Computed values

At the PBEsol+DMFT level, orthorhombic perovskite CaO$_{3}$V shows a coefficient of the T-linear term in the electronic heat capacity of 8.800 mJ/(mol K²). Experiment gives CaO3V (Pnma) a Sommerfeld coefficient of 9.25 mJ/(mol K²) (below 20 K, by heat-pulse calorimetry, on a polycrystal).
At the r2SCAN meta-GGA level, Nb$_{5}$Ru (Cmmm, orthorhombic) shows an E$_{hull}$ of 0.0 meV/atom, a cohesive energy of the solid of 6.59 eV atom⁻¹, an electronic density of states at the Fermi level N(E$_{F}$) of 0.65 per eV per atom, an unrenormalized Sommerfeld coefficient γ$_{0}$ of 9.18 mJ/(mol K²) and a density of 9.15 g/cm³.